First-principles data

At the DFT (r2SCAN) level, InGaP2 (R3m) shows a unit cell dimension a of 4.014 Å, a c-axis length of 39.53 Å, a density ρ of 4.454 g/cm^3 and a mean nearest-neighbour (NN) spacing of 2.423 Å.
At the DFT (PBEsol) level, Cs3CuF6 (#2) (at 4 GPa) shows a unit cell dimension a of 6.222 Å, a length of lattice vector b of 6.262 Å, a c-axis length of 6.429 Å, a density ρ of 5.224 g/cm^3 and a mean nearest-neighbour (NN) spacing of 2.176 Å.
At the DFT (r2SCAN) level, InGa6N7 (#160) (-0.5% uniaxial strain along [1-100]) shows a unit cell dimension a of 3.222 Å, a c-axis length of 55.77 Å, a density ρ of 6.250 g/cm^3, a mean nearest-neighbour (NN) spacing of 1.955 Å, a shortest bond length from Ga to its first coordination sphere of 1.921 Å and a largest Ga–ligand distance in the first coordination shell of 1.972 Å.
Experimentally, CuGaTe2 (I-42d) has a = 6.013, c = 11.92 Å (chalcopyrite). At the rev-vdW-DF2 level, chalcopyrite CuGaTe2 shows a unit cell dimension a of 6.058 Å and a c-axis length of 12.096 Å.
According to DFT (r2SCAN), GaBiS2 (#13) has a unit cell dimension a of 8.476 Å, a length of lattice vector b of 3.566 Å, a c-axis length of 6.174 Å, a density ρ of 6.282 g/cm^3, a mean nearest-neighbour (NN) spacing of 2.526 Å and a lattice angle β of the conventional cell of 103.8 deg.
According to DFT (PBEsol), Mg2SSe (#122) has a unit cell dimension a of 5.796 Å, a c-axis length of 11.56 Å, a density ρ of 2.731 g/cm^3 and a mean nearest-neighbour (NN) spacing of 2.481 Å.
At the DFT (r2SCAN) level, ZnTiN2 (#122) (+1.5% biaxial strain in the (001) plane) shows a unit cell dimension a of 4.652 Å, a c-axis length of 8.965 Å, a density ρ of 4.837 g/cm^3, a mean nearest-neighbour (NN) spacing of 1.960 Å, a shortest bond length from Ti to its first coordination sphere of 1.928 Å and a largest Ti–ligand distance in the first coordination shell of 1.928 Å.
According to DFT (r2SCAN), Pd3AuSn2Sb6 (#148) has a unit cell dimension a of 9.306 Å, a c-axis length of 11.38 Å, a density ρ of 8.659 g/cm^3 and a mean nearest-neighbour (NN) spacing of 2.696 Å.
At the DFT (r2SCAN) level, MnCu2O5 (#12) shows a unit cell dimension a of 9.246 Å, a length of lattice vector b of 6.447 Å and a c-axis length of 8.157 Å.
According to DFT (r2SCAN), Zn5SeTe4 (Cm) (+2% uniaxial strain along [001]) has a unit cell dimension a of 14.14 Å, a length of lattice vector b of 4.248 Å, a c-axis length of 10.64 Å, a density ρ of 5.508 g/cm^3, a mean nearest-neighbour (NN) spacing of 2.579 Å and a shortest bond length from Te to its first coordination sphere of 2.638 Å.
As measured, UN (Fm-3m) has a = 4.889 Å (face-centred cubic). According to HSE06+D3, rock salt UN has a unit cell dimension a of 4.861 Å.
At the hybrid DFT (HSE06) level, Cu2ZnGeS3Te (#1) (at 6 GPa) shows a unit cell dimension a of 6.563 Å, a length of lattice vector b of 6.610 Å, a c-axis length of 7.566 Å, a density ρ of 5.270 g/cm^3, a mean nearest-neighbour (NN) spacing of 2.274 Å and a shortest bond length from Cu to its first coordination sphere of 2.210 Å.
At the DFT (r2SCAN) level, a substitutional cadmium impurity at the zinc site in CuZnAs (#216) (1 in 8) shows a unit cell dimension a of 5.799 Å, an average bond length at the dopant site (4 nearest neighbors) of 2.598 Å and a relative change in volume per atom of 2.052 %.
At the hybrid DFT (HSE06) level, RbAuS2 (#127) shows a unit cell dimension a of 7.876 Å, a c-axis length of 3.539 Å, a density ρ of 5.243 g/cm^3, a mean nearest-neighbour (NN) spacing of 2.649 Å and a shortest interatomic contact of 2.358 Å.
At the r2SCAN+D3(BJ) level, Ga2PbBr6 (R3) shows a unit cell dimension a of 6.872 Å and a c-axis length of 22.11 Å.
According to DFT (r2SCAN), CrMo3C2N2 (#156) has a unit cell dimension a of 2.833 Å, a c-axis length of 11.13 Å, a density ρ of 8.414 g/cm^3, a mean nearest-neighbour (NN) spacing of 2.121 Å and a shortest interatomic contact of 2.046 Å.
In experiments on Mg2Sn (Fm-3m), a = 6.779 Å (cubic). At the DFT (r2SCAN) level, antifluorite Mg2Sn (Fm-3m) shows a unit cell dimension a of 6.750 Å.
Experimentally, CeS (Fm-3m) has a = 5.79 Å (cubic). According to vdW-DF-cx, B1 CeS has a unit cell dimension a of 5.624 Å.
In experiments on HoRh (Pm-3m), a = 3.377 Å (diffraction). According to vdW-DF2, B2 HoRh has a unit cell dimension a of 3.493 Å.
At the DFT (r2SCAN) level, Sc3SnO2 (#194) shows a unit cell dimension a of 3.219 Å, a c-axis length of 19.67 Å, a density ρ of 5.375 g/cm^3, a mean nearest-neighbour (NN) spacing of 2.372 Å, a shortest bond length from Sn to its first coordination sphere of 3.010 Å and a largest Sn–ligand distance in the first coordination shell of 3.219 Å.
In experiments on YTiO3 (Pnma), a = 5.679 Å (293 K, diffraction, on the paper's own axes). At the r2SCAN+D4 level, perovskite YTiO3 (#62) shows a unit cell dimension a of 5.697 Å, a length of lattice vector b of 7.579 Å and a c-axis length of 5.293 Å.
According to DFT (r2SCAN), InGa2BSb4 (#115) has a unit cell dimension a of 4.226 Å, a c-axis length of 12.29 Å, a density ρ of 5.690 g/cm^3 and a mean nearest-neighbour (NN) spacing of 2.573 Å.
Measurements on BeI2 (I41/acd) find a = 12.19, c = 21.325 Å (diffraction). At the r2SCAN-L level, beta-BeI2 shows a unit cell dimension a of 12.639 Å and a c-axis length of 21.190 Å.
According to hybrid DFT (HSE06), chalcopyrite ZnSiN2 (+3% biaxial strain in the (110) plane) has a unit cell dimension a of 4.479 Å, a c-axis length of 8.537 Å, a density ρ of 4.716 g/cm^3, a mean nearest-neighbour (NN) spacing of 1.831 Å, a shortest bond length from Si to its first coordination sphere of 1.759 Å and a largest Si–ligand distance in the first coordination shell of 1.773 Å.
According to DFT (PBEsol), YNiS3 (Pnma) (-2% biaxial strain in the (001) plane) has a unit cell dimension a of 6.721 Å, a length of lattice vector b of 8.710 Å, a c-axis length of 5.817 Å, a density ρ of 4.755 g/cm^3, a mean nearest-neighbour (NN) spacing of 2.381 Å and a shortest bond length from Ni to its first coordination sphere of 2.280 Å.
At the DFT (r2SCAN) level, La2Ni (#140) shows a unit cell dimension a of 7.045 Å, a c-axis length of 6.530 Å, a density ρ of 6.896 g/cm^3 and a mean nearest-neighbour (NN) spacing of 3.040 Å.
According to DFT (r2SCAN), a substitutional antimony impurity at the tin site in Cd3ZnSn2O8 (#44) (1 in 4) has a unit cell dimension a of 6.362 Å, a length of lattice vector b of 6.441 Å, a c-axis length of 9.283 Å, an average bond length at the dopant site (6 nearest neighbors) of 2.047 Å and a relative change in volume per atom of 1.220 %.
At the DFT (r2SCAN) level, Ta6V2Pd (Immm) shows a unit cell dimension a of 3.294 Å, a length of lattice vector b of 9.474 Å, a c-axis length of 9.603 Å, a density ρ of 14.34 g/cm^3 and a mean nearest-neighbour (NN) spacing of 2.749 Å.
According to r2SCAN+D3(BJ), a 2D sheet of Ni3GaTe2 (two layers, turned 180°, Te over Te) has a unit cell dimension a of 3.932 Å, a mean nearest-neighbour (NN) spacing of 2.443 Å, an out-of-plane distance between the outermost atoms of 13.69 Å and a center-to-center interlayer distance of 8.688 Å.
When MoI2 (Cmce) is measured, a = 15.803, b = 12.562, c = 12.562 Å (diffraction, on the paper's own axes). At the vdW-DF3-opt2 level, MoI2 (#64) shows a unit cell dimension a of 15.693 Å, a length of lattice vector b of 12.574 Å and a c-axis length of 12.570 Å.
When unstrained Ti2O (hexagonal, P-3m1) is measured, a = 2.959, c = 4.845 Å and the density is 5 g/cm³ (X-ray density). At the DFT (r2SCAN) level, anti-CdI2-type Ti2O (P-3m1) (-1% uniaxial strain along [1-100]) shows a unit cell dimension a of 2.933 Å, a c-axis length of 4.821 Å, a density ρ of 5.135 g/cm^3, a mean nearest-neighbour (NN) spacing of 2.129 Å, a shortest bond length from Ti to its first coordination sphere of 2.129 Å and a largest Ti–ligand distance in the first coordination shell of 2.142 Å.
According to HSE06+D3, NaLiHSiB3O8 (#14) has a unit cell dimension a of 6.700 Å, a length of lattice vector b of 13.711 Å, a c-axis length of 7.616 Å and a β angle of 124.11 deg.